When Ca2YPd2 (P4/mbm) is calculated with r2SCAN, the E_above_hull is 83 meV/atom, the atomization energy per atom is 3.91 eV atom⁻¹, the DOS(EF) is 0.64 per eV per atom, the γ_band is 7.60 mJ/(mol K²) and the ρ is 5.11 g/cm^3. When amorphous Ta-Bi-Ti-Ba-O (cation ratio Ta:Bi:Ti:Ba = 58:19:16:7) is calculated with r2SCAN+rVV10 (remark: a learned potential made the glass), the S_vib at room temperature is 2.62 k_B per atom and the zero-point energy (ZPE) is 67.4 meV/atom. When BaMg2O3 (Immm) is calculated with first-order quasi-harmonic phonons in HSE06 (with r2SCAN's k-mesh correction), the Reuss bulk modulus BR at room temperature (HSE06) is 109.3 GPa, the mean αL (HSE06, 300–1000 K) is 13.62 ×10⁻⁶ K⁻¹, the average linear thermal expansion coefficient at room temperature (HSE06) is 11.9 ×10⁻⁶ K⁻¹, the thermodynamic Grüneisen parameter at room temperature calculated with the HSE06 hybrid functional is 1.60, the Cp(300 K) from HSE06 is 123.0 J/(mol K) and the (∂P/∂T)_V at room temperature (HSE06) is 4.01 MPa/K. We ran r2SCAN on Ca3Ir2Zn3 (Cmcm) and found that its E_above_hull is 48 meV/atom, its atomization energy per atom is 3.54 eV atom⁻¹, its DOS(EF) is 0.34 per eV per atom, its γ_band is 6.48 mJ/(mol K²), its ρ is 6.84 g/cm^3 and its heat of formation with spin-orbit effects included is -0.408 eV atom⁻¹. When K8In11 (R-3c) is calculated with r2SCAN, the E_above_hull is 0.0 meV/atom, the atomization energy per atom is 2.01 eV atom⁻¹, the DOS(EF) is 0.43 per eV per atom, the γ_band is 19.4 mJ/(mol K²) and the ρ is 3.55 g/cm^3. We ran r2SCAN on Mg2Ga (Cmcm) and found that its E_above_hull is 74 meV/atom, its atomization energy per atom is 2.17 eV atom⁻¹, its DOS(EF) is 0.34 per eV per atom, its γ_band is 2.40 mJ/(mol K²) and its ρ is 3.33 g/cm^3. Experiment gives Mg2Ga (P-62c) a density of 3.25 g/cm³ (single crystal, X-ray density). We ran PBEsol+DMFT on Rh4CuAl3 (R-3m) (-0.5% uniaxial strain along [1-100]) and found that its γ is 7.600 mJ/(mol K²). We ran r2SCAN on Y2ZrNi9 (R-3m) and found that its E_above_hull is 52 meV/atom, its atomization energy per atom is 4.98 eV atom⁻¹, its DOS(EF) is 0.90 per eV per atom, its γ_band is 25.6 mJ/(mol K²) and its ρ is 8.04 g/cm^3. When Ti6C5 (C2/m) is calculated with r2SCAN, the vibrational contribution to the entropy at 50 K is 2 J/(mol K), the vibrational contribution to the entropy at 100 K is 18 J/(mol K), the vibrational contribution to the entropy at 200 K is 79 J/(mol K), the vibrational contribution to the entropy at 298 K is 145 J/(mol K), the vibrational contribution to the entropy at 600 K is 302 J/(mol K) and the vibrational contribution to the entropy at 1000 K is 434 J/(mol K). We ran r2SCAN on La2YFe9 (R-3m) and found that its E_above_hull is 109 meV/atom, its atomization energy per atom is 4.40 eV atom⁻¹, its DOS(EF) is 0.75 per eV per atom, its γ_band is 21.1 mJ/(mol K²) and its ρ is 7.32 g/cm^3. We ran r2SCAN on HoTl (Pm-3m) (remark: 4f levels left out) and found that its E_above_hull is 18 meV/atom, its DOS(EF) is 0.71 per eV per atom, its γ_band is 3.32 mJ/(mol K²), its ρ is 11.63 g/cm^3 and its heat of formation with spin-orbit effects included is -0.479 eV atom⁻¹. When MgGeAs2 (I-42d) is calculated with r2SCAN, the direction-averaged CLTE at room temperature is 4.910 ×10⁻⁶ K⁻¹, the Grüneisen parameter at room temperature is 0.570, the heat capacity at constant pressure (300 K) is 92.12 J/(mol K) and the entropy at 298.15 K is 127.64 J/(mol K). We ran r2SCAN on SrZnGa2Sn (Imm2) and found that its E_above_hull is 35 meV/atom, its atomization energy per atom is 2.85 eV atom⁻¹, its DOS(EF) is 0.18 per eV per atom, its γ_band is 2.15 mJ/(mol K²), its ρ is 6.02 g/cm^3 and its heat of formation with spin-orbit effects included is -0.404 eV atom⁻¹. When lanthanum indate (LaInO3) (P21/m) is calculated with PBEsol, the lowest zone-center optical phonon frequency (negative if imaginary) is 83.96 cm-1, the direction-averaged CLTE at room temperature is 6.231 ×10⁻⁶ K⁻¹, the Grüneisen parameter at room temperature is 0.602, the heat capacity at constant pressure (300 K) is 104.75 J/(mol K) and the entropy at 298.15 K is 122.55 J/(mol K). When LaInO3 (Pnma) is measured, the linear thermal expansion coefficient is 8.4 10⁻⁶/K (polycrystal, 300 to 1100 K, quartz dilatometer). We ran r2SCAN+rVV10 on Ba4As2Se (Fd-3m) and found that its molar heat capacity at constant volume at 50 K is 100.1 J/(mol K), its molar heat capacity at constant volume at 100 K is 147.7 J/(mol K), its molar heat capacity at constant volume at 200 K is 167.3 J/(mol K), its molar heat capacity at constant volume at 298 K is 171.5 J/(mol K), its molar heat capacity at constant volume at 600 K is 173.6 J/(mol K) and its molar heat capacity at constant volume at 1000 K is 174.3 J/(mol K). When NiTa8C4S8 (R-3m) is calculated with r2SCAN, the E_above_hull is 18 meV/atom, the atomization energy per atom is 6.84 eV atom⁻¹, the DOS(EF) is 0.21 per eV per atom, the γ_band is 10.5 mJ/(mol K²), the ρ is 9.35 g/cm^3 and the heat of formation with spin-orbit effects included is -1.001 eV atom⁻¹.